Computed values

| crystal | symmetry | case | lab value | theory | remark | result |
|---|---|---|---|---|---|---|
| TiW2TaSi4 | Pmm2 | - | - | DFT (PBEsol) | - | shear modulus (Hill average) 90.45 GPa; Young's modulus (Hill average) 235.4 GPa; Poisson's ratio (Hill average) 0.301; longitudinal speed of sound in a polycrystal 5.662 km/s; transverse speed of sound in a polycrystal 3.019 km/s; elastic Debye temperature 408.8 K |
| tetragonal nickel platinum tantalum oxide (NiPtTaO6) | No. 102 | - | - | r2SCAN+U | - | field gradient Vzz (Ni) -0.33 ×10²¹ V/m²; field gradient's asymmetry (Ni) 0.35; quadrupole coupling size (Ni) 1.29 MHz; highest NQR line (Ni) 0.658 MHz; field gradient Vzz (Ta) -9.51 ×10²¹ V/m²; field gradient's asymmetry (Ta) 0.94 |
| cubic Sr3Cr2Ge3O12 | No. 230 | temperature: 300 K | - | r2SCAN+U | - | frequency below which heat is carried (50%) 51 cm-1; frequency below which heat is carried (90%) 140 cm-1 |
| tetragonal Hf2CrZn intermetallic | No. 123 | - | - | DFT (r2SCAN) | - | magnetisation 0.25 T; spin polarisation at Fermi level -45 % |
| orthorhombic tantalum niobium carbide (Ta2NbC3) | No. 65 | - | - | PET-OMat-S (machine-learned potential) | - | shear modulus (Hill average) 174.0 GPa; Young's modulus (Hill average) 439.1 GPa; highest zone-centre vibration of the computed cell 606.4 cm⁻¹; energy relative to the Cmcm order 0.895 meV/atom; Poisson's ratio (Hill average) 0.262; longitudinal speed of sound in a polycrystal 6.695 km/s |
| monoclinic indium tin selenide (In2SnSe3) | No. 11 | - | - | r2SCAN+rVV10 | - | volume 29 Å³/atom |
| orthorhombic BiInO3(110) on an α-NdB3O6(10-1) substrate | - | - | - | r2SCAN+rVV10 | - | work of separation 0.836 J/m²; shortest distance across 2.38 Å; interface dipole -0.804 eV |
| triclinic CsPt(SO4)2 | No. 2 | - | - | hybrid DFT (HSE06) | - | calculated band gap 1.7 eV |
| trigonal cerium manganese indium chloride (CeMnInCl6) | No. 163 | - | - | r2SCAN+U+rVV10 | - | calculated band gap 1.2 eV |
| hexagonal SrZnOTe | No. 186 | temperature: 300 K | - | DFT (r2SCAN) | - | median speed (heat carriers along the best direction) 1.5 km/s; median lifetime (heat carriers along the best direction) 11 ps |
| monoclinic Y2CuAgSn2 intermetallic | No. 6 | - | - | DFT (r2SCAN) | - | states at Fermi level with spin-orbit coupling 0.13 per eV per atom |
| BaSrPbF6 | Imm2 | - | - | DFT (r2SCAN) | - | volume 18 Å³/atom |
| monoclinic Hf2Rh3 intermetallic | No. 12 | - | - | DFT (r2SCAN) | - | resistivity times mean free path along worst axis 28.2 ×10⁻¹⁶ Ω m² |
| LuxBi1−xVO4 (x = 0.125) | No. 141 | random substitutional alloy | - | DFT (r2SCAN) | - | energy of formation -2.3 eV/atom |
| monoclinic SrSi7N10 | No. 7 | O(N), 2a site (0.2, 0.16, 0.33), most favorable growth conditions for the defect | - | r2SCAN with HSE06 band edges | - | formation energy with Fermi level at valence band top (charge +1) -2.26 eV; formation energy with Fermi level at valence band top (charge 0) 2.21 eV; formation energy with Fermi level at valence band top (charge -1) 5.59 eV |
| trigonal BaAgAu2Ga2 intermetallic | No. 164 | - | - | DFT (r2SCAN) | - | states at the Fermi level 0.39 per eV per atom |
| KGd2CuS4 | Cmcm | - | - | r2SCAN and PBEsol | - | electronic permittivity 7.01; ionic permittivity 8.11; refractive index 2.65; birefringence 0.320; reflectance below the gap 0.204; electronic polarisability 29.7 Å³ per formula unit |
| rhombohedral Li5H4F | No. 166 | - | - | PET-MAD-S 1.6 (machine-learned potential) | - | volume 8 Å³/atom |
| tetragonal sodium iron iodide (NaFeI4) | No. 82 | - | - | r2SCAN+U+rVV10 shifted to the HSE06 gap | - | calculated onset above band gap 0.00 eV; onset of direct absorption at 10 per μm 2.47 eV; direct absorption at 589 nm 0.00 per μm; efficiency of an ideal solar cell 0.5 μm thick by direct absorption 14.0 % |
| tetragonal ZrFeIr4Zn2 intermetallic | No. 123 | - | - | DFT (r2SCAN) | - | interband ε2 (3 eV) 25; interband ε2 (5 eV) 10 |
| tetragonal YbIrIn5 intermetallic | No. 123 | - | volume = 22.57 Å³/atom (diffraction) | DFT (r2SCAN) | - | volume 23 Å³/atom |
| monoclinic lithium nickel chromium oxide (LiNi4CrO6) | No. 12 | - | - | r2SCAN+U+rVV10 | - | net moment 0.0 μB/atom |
| orthorhombic lanthanum cobalt oxide (La4Co3O10) | No. 42 | - | - | r2SCAN+U | - | bulk modulus 174 GPa |
| cubic Ni3Sb4O6F6 | No. 217 | S(O), 1 out of 12 | - | PBEsol+DMFT | not the ground state | largest lasting moment of a d shell in the paramagnet 1.921 μB; largest instantaneous moment of a d shell 1.941 μB |